crystal, space group, case, expt., method, result
In₃NP₂, "Imm2, no. 44", -, -, DFT (PBEsol), lowest Γ-point phonon frequency excluding acoustic modes (imaginary reported as negative) 62.53 cm^-1; coefficient of linear expansion at 300 K averaged over the three principal axes 4.655 ×10⁻⁶ K⁻¹; mode-averaged Grüneisen parameter at T = 300 K 0.679; heat capacity C_p at 300 K 131.40 J/(mol K); entropy S at T = 298.15 K 178.02 J/(mol K)
pyrite-type RuS₂, "Pa3̄, no. 205", P = 3 GPa, "RuS2 (Pa-3) at ambient pressure: heat capacity = 60.81 J/(mol K) (powder, 298.15 K, adiabatic calorimetry); RuS2 (pyrite type, Pa-3) at ambient pressure: standard entropy = 54.4 J/(mol K) (298 K)", PET-OMAD-S (machine-learned potential), lowest Γ-point phonon frequency excluding acoustic modes (imaginary reported as negative) 173.8 cm^-1; coefficient of linear expansion at 300 K averaged over the three principal axes 6.504 ×10⁻⁶ K⁻¹; mode-averaged Grüneisen parameter at T = 300 K 1.551; heat capacity C_p at 300 K 62.61 J/(mol K); entropy S at T = 298.15 K 56.46 J/(mol K)
EuGe2-type BaSi₂, -, P = 0.5 GPa, "BaSi2 (Pnma) at ambient pressure: linear thermal expansion coefficient = 8.2 10⁻⁶/K (293 to 923 K), linear thermal expansion coefficient = 8.4 10⁻⁶/K (300 to 1373 K)", PET-OMAD-S (machine-learned potential), lowest Γ-point phonon frequency excluding acoustic modes (imaginary reported as negative) 142.5 cm^-1; coefficient of linear expansion at 300 K averaged over the three principal axes 9.867 ×10⁻⁶ K⁻¹; in-plane (⊥ c) coefficient of linear thermal expansion at 300 K 9.371 ×10⁻⁶ K⁻¹; c-axis coefficient of thermal expansion (CTE) at 300 K 10.86 ×10⁻⁶ K⁻¹; mode-averaged Grüneisen parameter at T = 300 K 0.999; heat capacity C_p at 300 K 68.79 J/(mol K)
Al₂SSe₂, "Imm2, no. 44", -, -, PET-OMAD-S (machine-learned potential), lowest Γ-point phonon frequency excluding acoustic modes (imaginary reported as negative) 72.10 cm^-1; coefficient of linear expansion at 300 K averaged over the three principal axes 17.98 ×10⁻⁶ K⁻¹; mode-averaged Grüneisen parameter at T = 300 K 0.946; heat capacity C_p at 300 K 112.00 J/(mol K); entropy S at T = 298.15 K 149.70 J/(mol K)